Al$_4$AgSr$_3$ (Pmmn, #59) | r2SCAN | principal EFG component V$_{zz}$ at the Ag site -12.0 ×10²¹ V/m² | Ag quadrupolar asymmetry parameter η$_Q$ 0.75
molybdic anhydride-II (P2$_1$/m, #11), nickel-for-molybdenum substitution | HSE06 | ZPL (e⁻ capture at q = 0) 1.80 eV | lattice relaxation energy for electron capture by the 0 charge state 1.35 eV | average phonon energy ⟨ħω⟩ for electron trapping at a defect of charge 0 79 meV | lower bound on the electron–phonon coupling strength (Huang–Rhys S) for electron capture at defect charge 0 17.1 | classical CC-diagram barrier to nonradiative electron trapping by a defect of charge 0 0.04 eV
MnCaO$_2$ (Fd-3m, #227) | r²SCAN+U | rigidity modulus 65.8 GPa | elastic modulus (E) 170 GPa | Poisson's ratio 0.29 | ρ$_{calc}$ 4.28 g/cm³ | bulk modulus (K) 135 GPa | universal anisotropic index 0.29
InCu$_2$BSe$_4$ (I-4, #82), interstitial hydrogen, at the defect's most favorable μ limit | r²SCAN with HSE06 band edges | formation energy (E$_F$ = E$_g$/2) 1.49 eV
GaCd$_2$CuTe$_4$ (I-4, #82) | r²SCAN+rVV10 | E$_{form}$ -0.41 eV per atom
Pb$_3$Mg$_2$Se$_4$Te (Imm2, #44) | r2SCAN | cell volume per atom 35.2 Å3/atom
Ti3Mo3Ge2Si (P-62m) | r²SCAN+SOC (remark: doubtful: it includes the strain energy of another functional's geometry) | E$_{form}$ -0.55 eV per atom
HfPdPb (F-43m) | MACE-MPA-0 (machine-learned potential) (remark: without LO-TO splitting) | highest Γ-point phonon frequency 149 cm⁻¹
Rh$_2$CaGe$_2$ (P4/nmm, #129) | HSE06 | average DOS within approximately ±0.2 eV of the Fermi level 0.352 states/eV per atom
PtSr$_3$ (R-3c, #167) | PBEsol | cell volume per atom 40.7 Å3/atom
CaAs (P-62m) | BEEF-vdW | computed band gap 0.00 eV
AlCrFe$_2$ (P4/mmm, #123) | r2SCAN | ε$_2$^inter(3 eV) 19 | ε$_2$^inter(5 eV) 11
Ba2AuAl6Si4 (R-3m) | r2SCAN | Al–Si nearest-neighbor distance 2.54 angstrom | Au–Al nearest-neighbor distance 2.59 angstrom | Ba–Si nearest-neighbor distance 3.32 angstrom
RaAmC$_2$O$_6$F (R-3m, #166) | r2SCAN | ab-plane effective electron mass 12 m_e
ZnCoHf (Cmcm, #63), under uniaxial strain of +1.5% in the [100] direction | HSE12s+SOC | computed band gap 0.00 eV
P-43m Cu$_3$TaSe$_4$(110) on a P-3m1 Rb$_2$PtC$_2$(10-10) substrate | r²SCAN+rVV10 | shortest nearest-neighbour distance across the interface 2.08 angstrom
L21 TiFe$_2$Si, temperature: 900, bands: hse06, carriers: holes, doping: 19 | phonons at Γ and the response to a field (r²SCAN) | AMSET input static dielectric constant ε$_0$ 49.1 | effective polar optical phonon energy 55 meV
SrMgF4 (P21/c) | r2SCAN | F 2p orbital occupancy per atom 5.8 | occupied F 2p band centre relative to the VBM -1.10 eV
Ba$_4$Te$_3$F$_2$ (C2/m, #12) | r²SCAN+rVV10 | elastic modulus c$_{44}$ 13.0 GPa | elastic modulus c$_{55}$ 20.5 GPa | elastic modulus c$_{66}$ 22.3 GPa | elastic modulus c$_{15}$ 4.0 GPa | elastic modulus c$_{25}$ 4.2 GPa | elastic modulus c$_{35}$ 0.6 GPa
RuCs$_2$Te$_3$O$_{12}$ (R-3m, #166) | r2SCAN | hole effective mass in the ab plane 7.2 m_e | hole effective mass along [001] 12 m_e
BiSiF$_7$ (P2$_1$, #4) | r2SCAN | average self-force constant of Bi 206 N/m | average self-force constant of Si 598 N/m | average self-force constant of F 160 N/m
Ni$_3$Fe$_2$ (I4/mmm, #139) | r2SCAN | net spin moment 1.55 μB per atom; vs observed: Fe0.4Ni0.6 (alloy, Fm-3m): saturation moment per atom = 1.5 μB (magnetisation)
Al$_2$Zn$_2$CaGe$_2$ (P-3m1, #164) | r2SCAN | E$_{form}$ -0.32 eV per atom
PtSnTe (Pca21) | r²SCAN+rVV10 | cell volume per atom 23.1 Å3/atom